Laboratory data

- WS2 (C7, P63/mmc, Z = 2): unit cell volume (experimental) 105.7 Å³
- C4H9O6N3 (P1, Z = 2, 293 K, diffraction): unit cell volume (experimental) 417.6 Å³
- LaI2 (MoSi2 type, I4/mmm, Z = 2): unit cell volume (experimental) 214.9 Å³
- C6H6PO6N (P21, Z = 2, 100 K, diffraction): unit cell volume (experimental) 406.8 Å³
- Ca2InN (Cmcm, 16 atoms per cell, X-ray diffraction): unit cell volume (experimental) 354.6 Å³
- KI (cubic, Fm-3m, Z = 4): unit cell volume (experimental) 352.8 Å³
- Li2SiS3 (Cmc21, 24 atoms per cell, 300 K, powder X-ray diffraction): unit cell volume (experimental) 465.5 Å³
- LuFe4Al8 (CeMn4Al8 type, I4/mmm, Z = 2): unit cell volume (experimental) 376 Å³
- PdGa (cubic P2_13, P213, Z = 4, single crystal, single-crystal X-ray diffraction): unit cell volume (experimental) 117.4 Å³
- Ho7FeI12 (R-3, hexagonal axes, Z = 3, 293 K, diffraction): unit cell volume (experimental) 2153 Å³
- GeO2 (α-cristobalite type, P41212, Z = 4): unit cell volume (experimental) 175.8 Å³
- RbH5C6O6Cl2 (P21/c, Z = 4, 293 K, diffraction): unit cell volume (experimental) 999.3 Å³